[r2SCAN+U] SrCoSbO5 [C2/c]: ΔE_hull = 57 meV per atom, D_calc = 5.39 g/cm^3, SOC-corrected formation energy = -1.989 eV per atom
[DFT-r2SCAN] In [I41/acd]: real part of the dielectric constant at a wavelength of 633 nm = -36, imaginary part of the relative permittivity at 633 nm = 16
[r2SCAN+rVV10] Ge2Se3 (01-15) surface [R-3m], a half layer of Ge2Se termination above Se: mean of the two principal surface stresses (tension positive) = 0.9 N/m
[DFT-r2SCAN] zinc-blende GaN [F-43m]: volume = 11.4 Å³/atom [measured: GaN (P63mc): volume = 11.52 Å³/atom (diffraction)]
[DFT (LDA)] RhIrAl2 [Fm-3m] (remark: without LO-TO splitting): highest optical phonon frequency at Γ = 348 1/cm
[DFT-r2SCAN] Sc2Ir3Ga5 [Cmc21]: bare plasma frequency ωpl = 3.04 eV, √⟨v_F²⟩ = 3.71 ×10⁵ m/s, ρ·λ = 21.3 ×10⁻¹⁶ Ω m², minimum plasma energy ħω_p = 1.72 eV, largest principal plasma frequency = 4.27 eV, ρ0λ along the best axis = 11.5 ×10⁻¹⁶ Ω m²
[r2SCAN+U] Li2Mn3SbO8 [P-1]: magnetic moment per atom = 0.29 μ_B/atom
[DFT-r2SCAN] MAX-phase Ti2GeC (remark: metallic, and in good metals electrons carry most of the heat): carrier thermal conductivity at 300 K according to the Wiedemann–Franz law = 39 W/m·K, ratio of bulk modulus to shear modulus = 1.46, longitudinal wave speed cL = 7.52 km/s, transverse sound velocity = 4.50 km/s, average sound velocity = 4.98 km/s, characteristic Debye temperature Θ = 626 K, theoretical minimum κL = 1.6 W/m·K [measured: Debye temperature = 625 K (211 MAX phase, calorimetric)]
[r2SCAN+rVV10] film of Ni(111) on HfO2(100) (polar orthorhombic hafnia structure): interface distance d_int = 1.64 angstrom
[HSE12] α-ZrI2 [P21/m], ultrathin sheet, 4-layer: surface electron affinity (EA) = 3.55 eV
[DFT-r2SCAN] C18H26Mo4N6O14 [P-1]: electronic band gap at the r2SCAN level without SOC = 2.85 eV
[HSE06+SOC] Ag2Al2GeO6 [C2/m], holes: thermoelectric power at 900 K and a carrier density of 1e+18 cm⁻³ = 757 μV/K, thermoelectric power at 900 K and a carrier density of 1e+19 cm⁻³ = 558 μV/K, thermoelectric power at 900 K and a carrier density of 1e+20 cm⁻³ = 360 μV/K, thermoelectric power at 900 K and a carrier density of 1e+21 cm⁻³ = 164 μV/K